{"formula": "Rh₅Zn₂Sn", "sg": "I4/mmm", "xc": "r2SCAN", "real permittivity ε′ at 633 nm": -8.7, "optical dielectric constant (imaginary part, 633 nm)": 28}
{"formula": "Zr₂WGe₂Si₄", "sg": "C222", "xc": "PET-MAD-S 1.6 (machine-learned potential)", "frequency of the lowest Γ-point optical mode (negative values denote imaginary frequencies) [1/cm]": 106.2}
{"formula": "MgRh₄Zn₈", "sg": "I4/mmm", "xc": "r2SCAN", "ε_2^inter(3 eV)": 7.7, "ε_2^inter(5 eV)": 8.6}
{"formula": "CuRhF₆", "sg": "P3̄1c", "xc": "r2SCAN", "electron effective mass m_n* (density of states) [m0]": 10, "300 K effective density of conduction-band states N_C [cm^-3]": 8.4e+20, "E(next same-spin CB) − E(lowest CB) [eV]": 0.00, "absolute energy difference between the majority- and minority-spin conduction band edges [eV]": 1.99, "hole mass [m0]": 3.1, "hole density-of-states effective mass [m0]": 3.8}
{"formula": "stannite-type Cu₂HgSiTe₄", "case": "Ga on the Cu site, 1 in 8", "xc": "LDA", "remark": "doubtful: it includes the strain energy of another functional's geometry", "substitution energy E_sub [eV]": 1.1}
{"formula": "cristobalite-type BPO₄", "lab value": "bulk modulus = 56 GPa (powder, high-pressure X-ray diffraction)", "xc": "r2SCAN", "first-order pressure coefficient of the electronic gap [meV/GPa]": 70.3, "calculated bandgap volume deformation potential α_V [eV]": -4.21, "calculated dE_g^dir/d ln V [eV]": -7.07, "K [GPa]": 60.0}
{"formula": "Zr₅CuBi₃", "sg": "P6₃/mcm", "case": "(112̄0)-oriented surface, Zr termination above 2 Bi", "xc": "r2SCAN", "direction-averaged surface stress (tensile positive) [N/m]": 1.7}
{"formula": "SrZnAsI", "sg": "R-3m", "case": "on the lattice of CaZnAsI", "xc": "HSE06+D3", "remark": "without LO-TO splitting", "top zone-centre optical mode [1/cm]": 216}
{"formula": "Sr5(PO4)3Br", "sg": "P63/m", "lab value": "volume = 14.79 Å³/atom (293 K, diffraction)", "xc": "r2SCAN", "mean atomic volume [Å³/atom]": 15}
{"formula": "Ba₅SnTe₆", "sg": "C2/m", "case": "Te self-interstitial", "xc": "r²SCAN+rVV10 with HSE06 band edges", "remark": "further charges may be stable", "transition level (4+/2+) above E_v [eV]": 0.31, "transition level (4+/2+) below E_c [eV]": 1.99, "double donor level (2+/1+) above E_v [eV]": 0.60, "double donor level (2+/1+) below E_c [eV]": 1.70, "donor level (1+/0) above E_v [eV]": 0.62, "donor level (1+/0) below E_c [eV]": 1.68}
{"formula": "Ca3Si2P4", "sg": "P21/c", "xc": "r2SCAN", "frequency of the most intense IR-active phonon [1/cm]": 469, "highest infrared intensity among the vibrational modes [km/mol]": 618, "total intensity of the IR-active modes [km/mol]": 5095, "highest polar LO phonon frequency [1/cm]": 516}
{"formula": "brannerite-type CuV₂O₆", "sg": "C2/m", "xc": "r²SCAN and HSE06", "electronic part of the relative permittivity (ε_el)": 5.13, "ionic permittivity": 8.99, "optical refractive index": 2.26, "n_max − n_min": 0.190, "sub-bandgap reflectance": 0.150, "electronic polarizability volume [Å³ per formula unit]": 13.7}